Simulation summary

[DFT (PBEsol)] SnPdTi (P-4m2): volume = 19.2 Å³ per atom
[r2SCAN meta-GGA] CdO (Pm-3n): volume = 20.0 Å³ per atom [observed: CdO (Fm-3m): volume 12.94 Å³/atom (diffraction)]
[r2SCAN+U] ordered Zr0.5Ti0.5O2 (P-1): volume = 12.9 Å³ per atom
[r2SCAN meta-GGA] MgIr2O6 (P321): volume = 10.2 Å³ per atom
[DFT (PBEsol)] LuNiZn4 (F-43m): volume = 14.8 Å³ per atom
[r2SCAN meta-GGA] Co2WNbTa2Ti2 (P-4m2), 2 + 2 superlattice: volume = 15.1 Å³ per atom
[r2SCAN meta-GGA] Ru5MnSi4 (P4/mmm) (remark: not the ground state): volume = 12.6 Å³ per atom
[r2SCAN meta-GGA] Co4HfGe6 (I-42m): volume = 14.6 Å³ per atom
[r2SCAN meta-GGA] ScLi2KCl6 (R3): volume = 23.7 Å³ per atom
[rigid-ion Morse (force field)] reidite (zirconium silicate): volume = 9.9 Å³ per atom [observed: volume 9.81 Å³/atom (diffraction)]
[PET-OMAD-S (machine-learned potential)] ZnSiN2 (I-42d), -1.2% biaxial strain in the (001) plane: volume = 10.1 Å³ per atom
[r2SCAN+rVV10] La5Te4I (R-3m): volume = 33.7 Å³ per atom